Ba₆P₂Br₃Cl [No. 12]; HSE06; theoretical energy band gap: 0.00 eV
Ag₂B₂TeSe₃ [No. 5]; DD-r2SCANH; theoretical energy band gap: 2.35 eV
Al₃ScC₃ [No. 194]; GW (G₀W₀@HSE06); theoretical energy band gap: 1.14 eV
Al₂CO [No. 115]; HSE06; theoretical energy band gap: 1.94 eV
K3InSb2 [Ibam]; HSE06; theoretical energy band gap: 1.45 eV
AuAg₂Na₃F₆ [No. 12], (001)-plane biaxial strain: +1.6%; rev-vdW-DF2; theoretical energy band gap: 1.99 eV
KH₃Se₂O₆ [No. 60]; r2SCANh; theoretical energy band gap: 6.09 eV; vs experiment: optical gap 4.9 eV (single crystal, 298 K, approximate value, optical absorption edge)
Ni₂YbF₈ [No. 5]; HSE06; theoretical energy band gap: 2.02 eV
Sb₂TeO₆ [No. 15]; HSE06; theoretical energy band gap: 2.96 eV
SnPbO₃ [No. 12]; HSE06; theoretical energy band gap: 3.06 eV; vs experiment: SnPbO3 (Fd-3m): band gap 2.8 eV (powder, UV-vis diffuse reflectance)
SnHgK₂Sb₂ [No. 156]; HSE06; theoretical energy band gap: 0.09 eV
BaTe₂F₁₀ [No. 15]; GW (G₀W₀@r2SCAN); theoretical energy band gap: 8.54 eV
Lu2Ge2O7 [Fd-3m], on the lattice of Lu2Si2O7; HSE06; theoretical energy band gap: 6.63 eV
In₂LaNaBr₆ [No. 146]; HSE06; theoretical energy band gap: 4.06 eV
Al₆N₃As₂Sb [No. 8], in the unit cell of Ga₆N₃As₂Sb; PBEsol; theoretical energy band gap: 0.00 eV
LiAlHO [P2/m]; r2SCAN+rVV10; theoretical energy band gap: 1.62 eV